Simulation summary

- Ti12RhIn3 (P4/mmm): DFT-r2SCAN site-projected magnetic moment of Rh -0.08 μB
- Al1 Ru3 Ti2 (P4/mmm, no. 123), (001) biaxial strain, ε = +2.4%: DFT-r2SCAN lowest q = 0 optical phonon frequency ν_opt (minus sign if imaginary) 107.1 1/cm
- S2 W1 (R-3m, no. 166): BEEF-vdW volume 19 Å³ per atom; vs experiment: S2 W1 (R3m): volume 17.74 Å³/atom (diffraction)
- Li1 Mg1 O4 Sb1 (P4122, no. 91): r2SCAN+U, scaled to measurement Mn²⁺ emission energy (r2SCAN+U) 2.31 eV
- A15 Ti3Ir: DFT-r2SCAN volume 16 Å³ per atom; vs experiment: volume 15.71 Å³/atom (diffraction)
- Co2 N1 (Pbcn, no. 60): DFT-PBEsol Debye temperature ΘD from the average sound velocity 539.3 K
- Bi1 Cu1 O3, (001)-cut slab, around 13 Å in thickness, indices relative to the ordered structure's axes, outermost Bi exchanged for P: PBEsol+D3(BJ) (remark: doubtful: the gap is so narrow that the bands may be crossed or inverted) theoretical band gap 0.1 eV
- Al1 In1 N2 (P3m1, no. 156), +1% uniaxial strain parallel to [0001]: DFT-PBEsol electron band mass 0.14 m0
- As6 Ca5 Sn2 (Pbam, no. 55), Ca(Sn) center, defect formation energy minimized over growth conditions: r2SCAN+rVV10 with HSE06 band edges (remark: further charges may be stable) defect formation enthalpy with the Fermi energy at midgap 1.34 eV
- Ag1 Ti2 Zn3 (P4/mmm, no. 123): DFT-r2SCAN N(EF) 0.43 per eV per atom
- Mo6 Ta1 W5 (Immm, no. 71), (001) face, 20.1 Å thin film: r2SCAN+SOC theoretical band gap 0.0 eV
- Fe1 Ni2 Ti3 (P4/mmm, no. 123): DFT-r2SCAN λ at the reflectance dip 700 nm, reflectance at the local minimum of the reflection spectrum 46 %
- Ta3 Tl1 (P4/mmm, no. 123): HISS (remark: without LO-TO splitting) ω_max(Γ) 192 1/cm
- Be1 Cu2 Si1 Te4 (I-42m, no. 121), Cu(Be) center, defect formation energy minimized over growth conditions: r2SCAN+rVV10 with HSE06 band edges charge-state 0 formation energy (EF at the VB maximum) 0.09 eV, charge-state -1 formation energy (EF at the VB maximum) 0.12 eV
- GaAs/Al0.9375Ga0.0625As0.3125P0.6875 on GaAs(001): HSE06 + SOC conduction band discontinuity ΔEc (positive if higher in Al0.9375Ga0.0625As0.3125P0.6875) -0.192 eV, valence band discontinuity ΔEv (positive if higher in GaAs) 0.764 eV, theoretical bandgap of GaAs 1.304 eV, theoretical bandgap of Al0.9375Ga0.0625As0.3125P0.6875 1.877 eV
- L12 TiAl3, (001) biaxial strain, ε = -0.75%: rSCAN average DOS within approximately ±0.2 eV of the Fermi level 0.546 states/eV per atom, average band velocity magnitude at EF 5.412 10⁵ m/s, strain energy 1.501 meV per atom, average in-plane stress (tensile positive) -1.864 GPa